Calculations on Cs2Ni3PuF12 in C2/m with r2SCAN+U yield a V/N of 17 Å³/atom. Calculations on the (010) facet of Ni3Cu in C2/m (6.2 Å film) with MEAM (force field) yield a surface energy per unit area of 1.8 J m-2. With DFT-HSE06, we obtain for LiScAs2O7 in C2 an optical permittivity ε_opt of 3.05, a refractive index of 1.75, a linear birefringence of 0.016, a reflectance in the transparent region below the gap of 0.074 and an electronic polarizability volume of 13.3 Å³ per formula unit. Calculations on WIr2Pt2 in P4/n (2 + 2 superlattice) with r2SCAN-L yield a DOS within ~0.4 eV of EF of 0.866 states/eV per atom. With DFT-HSE06, we obtain for Tl3LaEr2Te6 in C2/m (remark: 4f levels left out) a theoretical electronic band gap of 1.1 eV. With DFT (LDA), we obtain for beta-PbO2 in P42/mnm (+1% biaxial strain in the (110) plane) a V/N of 13 Å³/atom. Measurements on unstrained PbO2 (P42/mnm) find a volume of 13.88 Å³/atom (diffraction). With DFT-r2SCAN, we obtain for HgCrNpO6 in C2/c a saturation magnetisation μ_0M_s of 0.28 T. With DFT-HSE06, we obtain for KMg2BiSe in P2/m a theoretical electronic band gap of 1.2 eV. With DFT (LDA), we obtain for Cs4CaF5 in I4/m (remark: doubtful: it includes the strain energy of another functional's geometry) a formation enthalpy of -3.1 eV/atom. Calculations on Cs2TlF6 in Fm-3m with DFT-r2SCAN yield a real part of the relative permittivity at 633 nm of 4.5 and an imaginary permittivity ε″ at 633 nm of 0.04. Calculations on the (010) facet of Ba3Al4 in Immm (12.7 Å film) with DFT-HSE06 (remark: doubtful: it includes the strain energy of another functional's geometry) yield a surface energy per unit area of 0.7 J m-2. With DFT-PBEsol, we obtain for Ce2N2Se in P-3m1 (-1% biaxial strain in the (0001) plane) a lowest optical phonon frequency at Γ (imaginary shown as negative) of 121.8 cm⁻¹. With r2SCAN+rVV10, we obtain for ordered Mg0.75Hg0.25Se in Pmn2_1 a Psp of 50.9 μC/cm2, an upper-bound estimate of the polarization reversal barrier Eb of 79.1 meV per atom, a potential-well depth of the polar phase (upper limit) of 79.1 meV per atom, an upper bound on the ideal switching field of 26.3 MV/cm and a nonpolar reference energy per atom above the polar state of 79.1 meV per atom. Calculations on Ru2Rh4In5Ga in I4mm with HISS yield a DOS within ~0.4 eV of EF of 0.193 states/eV per atom and a formation energy referenced to the P4/mmm phases of RuRh2Ga3 and RuRh2In3 of 23.25 meV per atom. With DFT-r2SCAN, we obtain for tetragonal Ruddlesden-Popper Sr3Hf2O7 in I4/mmm a static dielectric constant κ of 105. Calculations on the (211) surface of UO3 in I41/amd with DFT-r2SCAN (remark: may be polar) yield a surface energy per unit area of 0.7 J m-2.